| crystal | symmetry | case | theory | remark | result | lab value |
|---|---|---|---|---|---|---|
| Cr₂Mn₃Ga | P3̄m1 | - | r²SCAN | - | shear modulus μ 67 GPa; elastic modulus 159 GPa | - |
| Be₇Al₂C₂N₄ | R3̄c | - | HSE06 | - | calculated band gap 4.11 eV | - |
| Li₂PbI₄ | C2/m | - | r²SCAN | - | static dielectric constant κ 10.4 | - |
| BiHfSnO6 | P42nm | - | r²SCAN | - | DOS at the Fermi level (SOC included) 0.20 per eV per atom | - |
| HfAuGa | P6̄m2 | - | HSE06 + spin-orbit coupling | - | undoped thermopower S at 300 K with relaxation time inversely proportional to the DOS 49 μV K⁻¹; undoped thermopower S at 600 K with relaxation time inversely proportional to the DOS 98 μV K⁻¹; undoped thermopower S at 900 K with relaxation time inversely proportional to the DOS 96 μV K⁻¹ | - |
| Cu₃MoO₃ | Pmm2 | - | r²SCAN | - | ΔEf -1.14 eV atom⁻¹ | - |
| CuInS₂(101) [I4̄2d]/ZnSnP₂(101) [I4̄2d] interface, lattice match 2 | - | - | r2SCAN+rVV10 with HSE06 band edges | this method missed its lab check | valence band lineup (film measured from the substrate) -0.45 eV; conduction band lineup (film measured from the substrate) -0.98 eV | - |
| MoO₂ (molybdenum dioxide) | Fm3̄m | (311) surface plane, 8.9 Å thick film | HSE06 | - | surface electron affinity χ 3.52 eV | - |
| ScMnRhSi2 | I-4m2 | - | r²SCAN | - | worst-axis ρ0λ 31.4 ×10⁻¹⁶ Ω m² | - |
| FrAuH₃ | I4/mmm | - | r²SCAN | - | main component Vzz of the EFG tensor at Fr 1.82 ×10²¹ V/m²; francium electric field gradient (EFG) asymmetry parameter 0.00 | - |
| Ni₂AuAl | P4/mmm | - | HISS | - | lowest zone-centre optic mode frequency (negative when imaginary) 129.9 1/cm | - |
| Y₂NBi | P4/nmm | under biaxial strain of +2% in the (110) plane, other dimensions fixed | r²SCAN | without LO-TO splitting | highest-frequency Γ mode without LO–TO splitting 491 1/cm | - |
| mullite-type Bi₂Ga₄O₉ | - | - | r²SCAN | - | K0 104 GPa | bulk modulus = 102 GPa (synchrotron powder XRD in diamond anvil cell) |
| K₂Pa₂UTe₆ | C2/m | - | r2SCAN+rVV10 | - | volume 38.3 Å³ per atom | - |
| 9R perovskite barium metasilicate | - | (0001) biaxial strain, ε = +0.75% | HSE06+BSE | - | n(589 nm) with excitonic effects 1.975 | unstrained BaSiO3 (P212121): refractive index = 1.67 |
| Cs₂PdI₂Br₄ | I4/mmm | - | r2SCAN+rVV10 | - | avg. Bader vol. (Cs) 38.0 Å3; avg. Bader vol. (Pd) 16.5 Å3; avg. Bader vol. (I) 41.2 Å3; avg. Bader vol. (Br) 34.9 Å3 | - |